Calculated properties

AgPdPtO4 (Imma) by DFT-r2SCAN => energy of formation -0.47 eV per atom
KGeO6I (P312) by DFT-r2SCAN => lowest optical phonon at the zone centre (negative if imaginary) 108.2 cm⁻¹, mean electronic relative permittivity 2.897, long-wavelength refractive index (mean over directions) 1.702, birefringence (extraordinary less ordinary index) -0.252
2H-WSe2 (P63/mmc), interstitial N by DFT-HSE06 => transition level above valence band (+1/0) 0.15 eV, transition level below conduction band (+1/0) 1.37 eV, transition level above valence band (0/-1) 0.75 eV, transition level below conduction band (0/-1) 0.77 eV
Cd5(BO3)3Cl (Cm) by DFT-r2SCAN => elastic constant (C46) 4.8 GPa
Rb3CoH6 (Fm-3m) by MACE-MPA-0 (machine-learned potential) => bulk modulus 25 GPa
NaInSe2 (P-3m1) by DFT-PBEsol => lowest optical phonon at the zone centre (negative if imaginary) 99.88 cm⁻¹
ordered FeSe<sub>0.5</sub>S<sub>1.5</sub> (Pm, monoclinic) by DFT-r2SCAN => strongest Raman line 307 cm-1, strongest Raman line percent of area 45, strongest Raman line efficiency 15000 ×10⁻⁹ per cm per sr, total Raman efficiency 33000 ×10⁻⁹ per cm per sr, mean electronic permittivity 16.25
lithium chromium uranium sulfide LiCrUS<sub>4</sub> (Imma, orthorhombic) by DFT-r2SCAN => site moments (Cr) 2.83 μB, site moments (U) 1.94 μB
potassium cadmium chromium bromide KCdCrBr<sub>6</sub> (P312, trigonal), -1% isotropic strain within the (0001) plane by PBEsol+DMFT => largest lasting moment of a d shell in the paramagnet 3.158 μB, largest instantaneous moment of a d shell 3.328 μB
Sr<sub>3</sub>Fe<sub>2</sub>GeO<sub>9</sub> (P-3m1, trigonal) by DFT-HSE06 => sizes of the largest moments within atomic spheres (Fe) 3.55 μB
BeCdSi2P4 (I-4) by DFT-r2SCAN => mean electron mass 0.35 electron masses
calcium ferrite-type magnesium aluminum oxide by Boltzmann equation in r2SCAN => share of the lattice thermal conductivity that is tunnelling between modes at 300 K by the Boltzmann equation in r2SCAN 11.11 %, ratio of the best direction's lattice thermal conductivity to the worst's at 300 K by the Boltzmann equation in r2SCAN 2.71, lattice thermal conductivity in its worst direction at 300 K by the Boltzmann equation in r2SCAN 5.95 W/(m K), mean width of the phonons, as a share of their frequency, at 300 K by the Boltzmann equation in r2SCAN 1.83 %, mean lattice thermal conductivity in r2SCAN at 300 K 9.43 W/(m K) [lab value: MgAl2O4 (Fd-3m): thermal conductivity 19 W/(m K) (295 K)]
zinc pyroarsenate (Zn<sub>2</sub>As<sub>2</sub>O<sub>7</sub>) (C2/c, monoclinic), F substituting for O (F<sub>O</sub>), 8f position, fractional coordinates 0.05, 0.35, 0.44, synthesis conditions most favouring the defect by r2SCAN with HSE06 band edges => formation energy with Fermi level in mid gap 0.64 eV
iron niobium fluoride FeNbF<sub>6</sub> (P-1, triclinic) by r2SCAN+U and HSE06 => static permittivity 6.4
NbSi (Cmcm), (111) surface by DFT-r2SCAN (remark: on (111), next to Nb) => barrier to splitting adsorbed NH3 in r2SCAN 1.46 eV, barrier to splitting gaseous NH3 in r2SCAN 0.64 eV, energy of NH3's fragments side by side in r2SCAN -0.10 eV, transition-state energy for splitting NH3 in r2SCAN 0.637 eV
La8Cu7O19 (C2/c) by DFT-r2SCAN => bulk over shear modulus 2.33, longitudinal sound speed 5.75 km/s, transverse sound speed 3.00 km/s, mean sound speed 3.36 km/s, Debye temperature 425 K, minimum lattice thermal conductivity 1.2 W/(m K)
BaCrSeO<sub>6</sub> (C2, monoclinic) by DFT-r2SCAN => net moment 0.00 μB per atom
tantalum molybdenum nitride TaMoN (P4/nmm, tetragonal) by PBEsol + spin-orbit coupling => superconducting temperature at other mu star (0.10) 0.72 K, superconducting temperature at other mu star (0.16) 0.00 K
RbAuPo (P6<sub>3</sub>/mmc, hexagonal) by r2SCANh => energy of formation -0.69 eV per atom
m-zirconium dioxide, N-F pair (N<sub>O</sub>–F<sub>O</sub>) by DFT-HSE06 (remark: shallow levels aren't counted) => lowest stable charge -1 e
zirconium tin antimonide Zr<sub>6</sub>SnSb<sub>2</sub> (P-62m, hexagonal) by DFT-r2SCAN (remark: metallic, and in good metals electrons carry most of the heat) => bulk over shear modulus 2.23, longitudinal sound speed 5.03 km/s, transverse sound speed 2.66 km/s, mean sound speed 2.98 km/s, Debye temperature 312 K, minimum lattice thermal conductivity 0.71 W/(m K)
CaRh<sub>6</sub>GeAs<sub>3</sub> (P-6m2, hexagonal) by DFT-r2SCAN => plasma frequency 2.96 eV, rms Fermi velocity 3.34 ×10⁵ m/s, resistivity times mean free path 20.4 ×10⁻¹⁶ Ω m², lowest plasma frequency 2.75 eV, highest plasma frequency 3.06 eV, resistivity times mean free path along best axis 19.3 ×10⁻¹⁶ Ω m²
Ni5Ga (C2/m) by DFT-r2SCAN => net moment 0.38 μB per atom
rubidium tellurite (Rb<sub>2</sub>TeO<sub>3</sub>) (P321, trigonal), -1.5% isotropic strain within the (0001) plane by PET-OMAD-S (machine-learned potential) (remark: without LO-TO splitting) => top optical phonon 739 cm⁻¹